Calculated properties

phonons alone in PBEsol, at 300 K gives Zr₂BCl in No. 194 an electron mean free path at 300 K of 12.9 nm. LDA gives the (010) surface of PtNiSi2 in Pmc21 (17.4 Å film) an electron work function of 4.8 eV. HSE06 predicts that NaCu2AlP2 in Ibam has a theoretical VBM–CBM gap of 1.7 eV. PBE gives Ba₆Sr₆Pb₄SO₃ in No. 42 (remark: doubtful: the cell and its end members may not have kept one structure) an E_mix (ref. Ba₃Sr₃Pb₂O₂ and Ba₃Sr₃Pb₂S₂, both P4̄m2) of 3.504 meV atom⁻¹. MACE-MPA-0 (machine-learned potential) gives ScGaAl₂N₄ in No. 111 (remark: without LO-TO splitting) a top zone-centre optical mode of 692 cm^-1. PBEsol predicts that CsCl-type IrAl (at 2 gigapascals) has a unit cell dimension a of 2.981 Å, a D_calc of 13.73 g/cm³, an average nearest-neighbour interatomic distance of 2.582 Å, a minimum first-shell distance around Al of 2.582 Å, a maximum first-shell bond length around aluminum of 2.582 Å and a volume change of -0.792 %. Experimentally, IrAl (B2, Pm-3m) at ambient pressure has a = 2.987 Å (Ir-rich, nominal 49 at.% Al, powder metallurgy alloy, XRD). Experimentally, IrAl (Pm-3m) at ambient pressure has a density of 13.709 g/cm³ (X-ray). vdW-DF3-opt2 gives Pm₂SnI₂ in No. 166 an E_exf of 14.3 meV Å⁻². G₀W₀@r2SCAN predicts that KNaNb₂O₆ in No. 146 (start: r²SCAN) has a minimum direct G0W0 band gap (r2SCAN starting point) of 4.07 eV and a lowest direct bandgap relative to the fundamental bandgap (one-shot GW from r2SCAN) of 0.00 eV. PBEsol predicts that HfTi₃Si₃Ge in No. 6 (+3.6% isotropic strain within the (010) plane) has a theoretical VBM–CBM gap of 0.0 eV. PBEsol predicts that 2H-ZnS (+2.25% isotropic strain within the (0001) plane) has a minimum optical phonon frequency ω_min at the Γ point (imaginary modes negative) of 69.13 cm^-1. r2SCAN predicts that Rb2LiVS4 in Fddd (on the lattice of Cs2LiVS4) has a hole effective mass (harmonic mean over directions) of 2.219 mₑ. r2SCAN+rVV10 gives Sn₃O₄ in No. 14 a maximum eigenvalue of the hole effective-mass tensor of 2.11 mₑ, an energy separation to the next band at the valence band maximum of 0.17 eV, a minimum interband spacing to the next-higher band over near-edge electron states of 0.52 eV, a minimum VB1–VB2 splitting over states near the VBM of 0.00 eV and a max(⟨m_e*⟩, ⟨m_h*⟩) of 1.59 mₑ. r2SCAN predicts that La₃Si₂ in No. 127 (-0.8% isotropic strain within the (001) plane) has an atomic volume of 28 Å³ per atom. r2SCAN, averaged at 300 K gives La₄AuO₄I₃ in No. 38 a mean hole effective mass m_h* of 3.62 mₑ. r2SCAN predicts that CdS₂O₇ in No. 2 has a D_calc of 2.98 g/cm³, a formation energy ΔE_cp relative to the most competing phases of 6 meV atom⁻¹ and a cohesive energy per atom of 4.10 eV atom⁻¹. optB88-vdW gives antiperovskite Lu₃InN an atomic volume of 20 Å³ per atom. As measured, it has a volume of 20.39 Å³/atom (diffraction). r2SCAN predicts that Pt3In7 in Im-3m has a ΔE_f of -0.5 eV atom⁻¹. PBEsol gives AlB2-type ScB₂ in No. 191 (at 15 gigapascals) a bulk modulus K of 256 GPa. Experiment gives ScB2 (P6/mmm) a bulk modulus of 196 GPa (powder, high-pressure X-ray diffraction). r2SCAN gives Ti₃Te in No. 221 a maximum local magnetic moment of 0.63 Bohr magnetons and a lowest energy among non-FM spin configurations, referenced to FM of -17.7 meV per magnetic atom. PBEsol predicts that Ta7W in Im-3m has a highest zone-center phonon frequency of the computed cell of 178.2 cm^-1, a ΔH_mix from the Im3̄m end members W and Ta of -20.34 meV atom⁻¹, a VRH Poisson's ratio of 0.354, an isotropic aggregate V_P of 4.259 km s⁻¹, a transverse wave speed c_T in a polycrystalline solid of 2.026 km s⁻¹ and a Θ_D (elastic) of 262.2 K. r2SCAN predicts that ScAu₂ in No. 139 has a DOS near E_F (about ±0.2 eV) of 0.340 states/eV per atom and an average Fermi velocity of 6.038 10⁵ m/s. r2SCAN+U gives FeRe₃O₁₂ in No. 214 a D_calc of 2.54 g/cm³ and a formation energy ΔE_cp relative to the most competing phases of 35 meV atom⁻¹. r2SCAN+rVV10 gives Mg₃W₂Cl₁₂ in No. 162 a D_calc of 3.65 g/cm³ and a cohesive energy per atom of 3.84 eV atom⁻¹. PBEsol predicts that SnGe in No. 51 has an atomic volume of 29 Å³ per atom. r2SCAN predicts that AcMgNi₄ in No. 216 has a maximum local magnetic moment of 0.25 Bohr magnetons, a saturation magnetization of 0.10 T, an absolute DOS spin polarization at E_F of 64 % and a lowest energy among non-FM spin configurations, referenced to FM of 6 meV per magnetic atom. a study of an altermagnet's splitting in HSE06 (with r2SCAN+U's k-mesh correction) gives KNiPO₄ in No. 33 (remark: from a coarse k-mesh) a HSE06 mean altermagnetic band splitting of 0.012 eV. r2SCAN predicts that Nb₂InC MAX phase has a D_calc of 8.21 g/cm³, a cohesive energy per atom of 6.24 eV atom⁻¹ and a N(E_F) of 0.42 per eV per atom. In experiments on it, the density is 8.3 g/cm³ (theoretical density from lattice parameters). LDA predicts that S substituting for Se (site 3 of 3) in In3GaTeSe3 in P3m1 (1 in 12) (remark: doubtful: it includes the strain energy of another functional's geometry) has a ΔE_sub of -0.2 eV. r2SCAN gives MgRh₂Sn₃ in No. 160 a D_calc of 7.87 g/cm³, a formation energy ΔE_cp relative to the most competing phases of 1 meV atom⁻¹, a cohesive energy per atom of 4.19 eV atom⁻¹ and a N(E_F) of 0.49 per eV per atom. PySCF (B3LYP, small basis) gives HF/TFA (220 °C, 20000 Pa) (remark: the pressure is the additive's, beside 1,000 Pa of HF) an additive-assisted fraction of the nitride etch rate of 0.98, an E(TS) on oxide with the co-reactant of 0.11 eV, a log10 of the nitride removal rate by etching (nm/min) of -0.74 and a log10 selectivity towards nitride of 3.81. r2SCAN gives rock-salt CdS a ΔE_f of -0.7 eV atom⁻¹. Experimentally, CdS (hexagonal, P63mc) has a formation enthalpy of -161.9 kJ/mol. r2SCAN predicts that Hf₃Ge₂ in No. 127 has a D_calc of 12.06 g/cm³, a formation energy ΔE_cp relative to the most competing phases of -15 meV atom⁻¹, a cohesive energy per atom of 6.13 eV atom⁻¹ and a N(E_F) of 0.61 per eV per atom.